Computed values

wurtzite SiGe (P63mc), +1.2% biaxial strain in the (0001) plane by SevenNet-l3i5 (machine-learned potential) => strain energy E_s 2.956 meV/atom, mean in-plane stress (negative in compression) 1.764 GPa
PtZrSi (F-43m, no. 216), (110)-oriented surface, slab thickness = 4.3 Å by PBEsol => calculated E_gap 0.00 eV
NbLi7O6 (R3, no. 146) by HSE06 => calculated E_gap 5.25 eV
IrCoFe2 (Fm-3m, no. 225) by r2SCAN => density ρ 11.86 g/cc, energy above the lowest-energy combination of other phases 23 meV/atom, E_coh per atom 5.48 eV per atom, total density of states (TDOS) at E_F 0.63 per eV per atom
GeSi3 (P3m1, no. 156), +1.6% equibiaxial strain in (0001) by WC (remark: doubtful) => electron effective mass 0.12 mₑ
LiNiAs (P63/mmc) by r2SCAN => density ρ 6.04 g/cc, E_coh per atom 3.50 eV per atom, total density of states (TDOS) at E_F 0.42 per eV per atom
FeCu2H6 (Fm-3m, no. 225) by MACE-MPA-0 (machine-learned potential) => frequency of the lowest Γ-point optical mode (negative values denote imaginary frequencies) -623.5 cm-1
PdLi (P-6m2, no. 187) by PBEsol (remark: without LO-TO splitting) => ω_max(Γ) 416 cm-1
AlPtTm (Pnma, no. 62) by PBE => V/N 19.3 Å^3/atom
NbYBe2SiGe (P-3m1, no. 164), SL with (m, n) = (2, 2) by PBE => density of states within about 0.4 eV of the Fermi energy 0.242 states/eV per atom
CrAlLi2O4 (Pc, no. 7) by r²SCAN+U => density ρ 3.83 g/cc
W2Ge3 (I4/mmm, no. 139), neutral V_W defect, 25-atom host supercell, Ge-rich regime by PBEsol => formation energy E_f 1.36 eV
BiLiO2 (Pmn21, no. 31) by r²SCAN, averaged at 300 K => average effective mass of holes 0.75 mₑ
PtAgTe3 (R3m, no. 160) by optB86b-vdW => V/N 26.7 Å^3/atom
orthorhombic TiBaO3, biaxially strained by +2.4% in the (001) plane, cell otherwise fixed by PBE => strain energy E_s 13.65 meV/atom, mean in-plane stress (negative in compression) 6.693 GPa
SrGaGe (P63mc) by r2SCAN => density ρ 5.10 g/cc, energy above the lowest-energy combination of other phases 10 meV/atom, E_coh per atom 3.46 eV per atom, total density of states (TDOS) at E_F 0.30 per eV per atom
Ga2La (P6/mmm, no. 191), same cell size and shape as YGa2 by r2SCAN => bulk resistivity × MFP, basal plane 15.75 10⁻¹⁶ Ω m², ρ_0λ along c 24.18 10⁻¹⁶ Ω m²
cubic BaF2 by LDA => V/N 18.5 Å^3/atom [experimental value: volume = 19.86 Å³/atom (diffraction)]
Zn2NdSi2 (I4/mmm, no. 139) by r2SCAN => E_form -0.42 eV per atom
FeSi-type MnSi by r2SCAN => magnetization M 1.01 μ_B/atom [experimental value: saturation moment per atom = 0.2 μB (cubic B20, single crystal, SQUID magnetometry)]
wurtzite ZnS (P63mc, no. 186) by PET-MAD-S 1.6 (machine-learned potential) => V/N 19.6 Å^3/atom [experimental value: volume = 19.81 Å³/atom (diffraction)]
zinc-blende SiC, -2.4% equibiaxial strain in (001) by PBEsol => K_0 251 GPa [experimental value: unstrained SiC (β, F-43m): bulk modulus = 220 GPa]
Ti2NaRbO5 (Cm, no. 8) by r²SCAN+rVV10 => density ρ 3.43 g/cc, energy above the lowest-energy combination of other phases 69 meV/atom, E_coh per atom 5.78 eV per atom
ReGaSi (P4/nmm) by r2SCAN => density ρ 11.56 g/cc, energy above the lowest-energy combination of other phases -47 meV/atom, E_coh per atom 5.34 eV per atom
Ni2RbSe2 (I4/mmm, no. 139), double counting: fixed, kelvin: 600 by PBEsol+DMFT at 600 K with a fixed double counting, paramagnetic => calculated paramagnetic-phase band gap from dynamical mean-field theory 0.0 eV, DFT+DMFT mass enhancement factor 1.9, DMFT Sommerfeld coefficient per mole of formula units 29.1 mJ/(mol K²), maximum single-axis long-lived local moment of the paramagnetic phase from DMFT 0.4 μB, largest single-axis instantaneous local moment from dynamical mean-field theory 1.07 μB [experimental value: Ni2RbSe2 (I4/mmm): band gap = 0 eV (metallic, no gap)]
Ir2USi2 (I4/mmm, no. 139) by r2SCAN => density ρ 13.64 g/cc, energy above the lowest-energy combination of other phases -98 meV/atom, E_coh per atom 6.79 eV per atom, total density of states (TDOS) at E_F 0.38 per eV per atom
In2Sc2YN5 (R3m, no. 160), neutral V_N defect (next to 6 Sc), 30-atom supercell, elemental reference states by PBEsol (remark: doubtful: it includes the strain energy of another functional's geometry) => formation energy E_f 3.52 eV
Sn2CaO5 (Cmcm, no. 63) by HSE06 => calculated smallest direct band-gap energy E_g,dir 3.30 eV
LuOF (P21/c, no. 14) by r²SCAN+D4 => V/N 13.2 Å^3/atom
Cd(OH)Cl·4H2O (P1, no. 1) by PBE0 => DFT-PBE0 energy gap E_g 5.68 eV
BaCaRh4P4 (P4/mmm) by r2SCAN => density ρ 6.67 g/cc, energy above the lowest-energy combination of other phases 26 meV/atom, E_coh per atom 5.02 eV per atom, total density of states (TDOS) at E_F 0.35 per eV per atom
Cs4N6O3C3 (Pm, no. 6) by r²SCAN+rVV10 => magnetization M 0.00 μ_B/atom